DFT results

At the LDA level, Mn₃Ga in Pmm2 shows an average DOS within approximately ±0.2 eV of the Fermi level of 1.458 states/eV per atom, a mean magnitude of the group velocity on the Fermi surface of 1.513 10⁵ m/s, a degree of spin polarisation around E_F of 10.67 % and a highest spin moment of any atom of 2.869 μB. Measurements on Mn3Ga (I4/mmm) find an ordered moment of 2 μB (powder, for Mn, neutron diffraction).
At the r²SCAN with HSE06 band edges level, a Vac_O center in Zn₃BeO₄ in Pmn2₁ (4b (0.22, 0.68, 0.6)) (remark: further charges may be stable) shows a FWHM at room temperature of the luminescence from electron capture by a centre of charge +1 of 0.61 eV.
According to r²SCAN + SOC, LaTiO₃Br in C2/m has a spin splitting of the valence band of 0.00 meV, a VB spin-splitting coefficient α of 0.00 eV Å, a magnitude of the conduction-band spin splitting of 0.00 meV and a SOC-induced spin-splitting parameter α (conduction band) of 0.00 eV Å.
At the r²SCAN+rVV10 with HSE06 band edges level, orthorhombic GeF₂(011)/cubic Xe(110) shows a VBO (GeF₂ relative to Xe) of 0.61 eV and a CBO (GeF₂ relative to Xe) of -1.21 eV.
According to HSE06, RbNaTa₂O₆ in Fm3̄m has a volumetric mass density of 7.425 g/cc, a ⟨d_NN⟩ of 2.158 angstrom, a cell length a of 7.972 angstrom and an average Rb-site bond length (12 nearest neighbors) of 2.819 angstrom.
At the TPSS level, Ta7Nb in Pmmm shows an average DOS within approximately ±0.2 eV of the Fermi level of 1.365 states/eV per atom.
At the r2SCAN level, Ca₅PtAg₄ in P4/mmm shows a D(E_F) of 0.63 per eV per atom.
According to r2SCAN, Li₃AgS₂ in Ibam has a m_e* (DOS) of 0.68 m_e, an electron effective density of states (Nc) at room temperature of 1.4e+19 per cm³, a CB1–CB2 separation of 0.35 eV, an effective hole mass of 0.63 m_e, a density-of-states mass m_d* for holes of 0.66 m_e and an effective valence band density of states (300 K) of 1.4e+19 per cm³.
At the r²SCAN+rVV10 shifted to the HSE06 gap level, C₁₆H₁₆O₁₄U in P1̄ shows a refractive index n (λ → ∞) of 1.82, an ε_inf of 3.30, a n at 589 nm of 1.88, a long-wavelength refractive-index anisotropy of 0.413, a birefringence value (Δn) at λ = 589 nm of 0.496 and a V-number of 16.
At the rev-vdW-DF2 level, HfVSnS6 in P3m1 (spins alternating (10-10) planes) shows an atomic volume of 21 Å3/atom.
At the r2SCAN level, the (10-13) surface of Ba4Zn3Ga5 in P-6m2 shows a surface energy σ of 0.7 J m-2.
According to r2SCAN, SrZrTeO₆ in P312 (remark: signs depend on the cell's orientation) has an electro-optical coefficient r22 of -2.48 pm/V and an electro-optical coefficient r41 of 0.73 pm/V.
According to r²SCAN+rVV10, α-BaCu₂Se₂(101) covered by cubic Ge(111), lattice match 2 has a W_sep of 1.38 J m-2, a shortest interfacial contact distance of 2.35 angstrom and an interface dipole Δ of 0.476 eV.
At the r²SCAN+U level, Ca₂La₂CuTi₃O₁₂ in P4/mmm shows an E_above_hull of 62 meV/atom and a volumetric mass density of 5.08 g/cc.
At the r²SCAN+rVV10 level, Si₀.₇₈La₀.₂₂O₀.₈₁N₀.₇₂ glass (remark: a learned potential made the glass) shows an electronic contribution to the dielectric constant of 3.54 and a static permittivity ε_s of 10.9.
At the r2SCAN level, SrNiAgGe2 in I-4m2 shows a ρλ along the worst axis of 13.2 ×10⁻¹⁶ Ω m².